HgSO4 (mercuric sulfate) in Pmn21 by HSE06 => mean atomic volume 13 A^3/atom; vs observed: volume 12.65 Å³/atom (diffraction)
Sm2SeCl4 in C2/c by r²SCAN+rVV10 => mean atomic volume 25 A^3/atom
SrAuSn4 in Cmcm by r2SCAN => ΔEf -0.3 eV per atom
FeMnSi in P-3m1 by r²SCAN+DMFT at 600 K with a fixed double counting, paramagnetic, with an assumed rate for phonons => paramagnetic-state electrical resistivity at 600 K from dynamical mean-field theory 159 uOhm cm, paramagnetic-state thermoelectric power at 600 K from dynamical mean-field theory 5 μV K⁻¹
SrLaAgTe3 in Cmcm by r²SCAN+SOC => magnitude of the valence-band spin splitting 0.00 meV, valence-band spin-splitting coefficient α 0.00 eV Å, conduction-band spin splitting 0.00 meV, coefficient α of the linear-in-k spin splitting in the conduction band 0.00 eV Å
SiC in P-3m1, (0001) surface by r²SCAN+rVV10 => VBM depth below vacuum (semi-local functional) 4.46 eV, depth of the conduction band minimum below the vacuum level in semilocal DFT 3.91 eV; vs observed: SiC (6H, P63mc): surface electron affinity 3.3 eV ((0001) face); SiC (cubic, F-43m): surface ionisation energy 7 eV (photoemission threshold)
VZr in Pm-3m by G0W0@r²SCAN => excited-electron lifetime at 2 eV from one-shot GW 6.0 fs, G0W0 electron inelastic scattering length at 2 eV 1.3 nm, G0W0 electron inelastic scattering length at 5 eV 0.4 nm, G0W0 quasiparticle lifetime of holes 2 eV below the Fermi level 6.7 fs, hot-hole inelastic mean free path λh at 2 eV from one-shot GW 1.4 nm
MnMgO2 in R-3m by r²SCAN+U => mean net atomic charge of Mg from Bader analysis 1.75 e, mean net atomic charge of Mn from Bader analysis 1.47 e, mean net atomic charge of O from Bader analysis -1.61 e
FeYbF6 in R-3 by r²SCAN+U => me*[001] 36 m0
VGe2 (vanadium digermanide) in I4/mmm, (100) slab, 9.7 Å thin film by PBEsol => average nearest-neighbor distance 2.555 angstrom, slab thickness between the outermost nuclei 8.331 angstrom, minimum interatomic distance 2.479 angstrom
VTiS3 in R-3 by r²SCAN+SOC => V orbital moment for magnetization along the c axis -0.027 μ_B
PdRhFe6 in Cmmm by r2SCAN => electronic DOS at the Fermi energy 0.61 per eV per atom
NiWP2 in P63/mmc, (10-14) slab, terminated by P over P and W2Ni2 by r2SCAN => P surface-atom displacement along the outward normal, referenced to the slab center 0.02 angstrom
V3GeC in Cmcm, neutral v_{V} center, Wyckoff site 8f, x = 0, y = 0.37, z = 0.05, V-rich chemical potential by r2SCAN => formation energy before relaxation 3.17 eV, change in net magnetic moment 0.0 μ_B
junction between BaTi0.5Zr0.5O3 and BaZrO3, (001) orientation, at the in-plane lattice constant of BaZrO3 by a dielectric-dependent hybrid+SOC (remark: this method failed a lab check: barrier for electrons) => conduction band offset (BaZrO3 relative to BaTi0.5Zr0.5O3) 0.885 eV
FeB-type hafnium monosilicide by PBEsol+SOC => Tc with μ* = 0.10 0.00 K, Tc with μ* = 0.16 0.00 K
Ag3Ru in P-6m2, lattice fixed to that of RuRh3 by HISS (remark: doubtful) => net spin moment 0.3 μ_B/atom
VMnO4 in Cm by r²SCAN+U => conduction-band density-of-states effective mass 8.2 m0, effective DOS Nc (T = 300 K) 5.9e+20 cm⁻³, energy difference from the first conduction band to the next with the same spin 0.01 eV, effective mass (holes) 4.7 m0, m*_DOS,h 8.5 m0, effective density of states in the valence band at room temperature 6.2e+20 cm⁻³
CaCo3V4O12 in P1 by r²SCAN+U => elastic tensor component C44 93.5 GPa, elastic tensor component C55 102 GPa, elastic tensor component C66 111 GPa, elastic tensor component C14 2.0 GPa, elastic tensor component C15 -5.5 GPa, elastic tensor component C16 -5.1 GPa
NiCaH3BP2O10 in C2/c by r²SCAN+U => elastic tensor component C44 53.0 GPa, elastic tensor component C55 43.3 GPa, elastic tensor component C66 61.2 GPa, elastic tensor component C15 14.9 GPa, elastic tensor component C25 -19.1 GPa, elastic tensor component C35 -10.0 GPa
LaAg3 in P63/mmc by r2SCAN => free-carrier plasma energy without interband screening 3.89 eV, lowest unscreened intraband plasma energy over electric-field directions 3.80 eV, lowest-energy plasmon 9.51 eV, plasmonic FOM (−Re ε/Im ε) at 633 nm 1.1, solar energy absorption of an opaque layer 36 %, T_lum (film thickness 10 nm) 41 %
TlBSe2S in Cc by HSE06 => calculated band gap Eg 1.7 eV
GaSr2O3H in I4mm by r2SCAN => lowest zone-center optical phonon frequency (negative if imaginary) 117.1 cm⁻¹, mean electronic dielectric constant ε∞ 3.772, static refractive index n(0) averaged over directions 1.942, optical anisotropy Δn (ne − no) -0.004
Cd2BeS2Se in Imm2 by PBEsol => isotropic aggregate VS 2.233 km s⁻¹, θD^el 267.0 K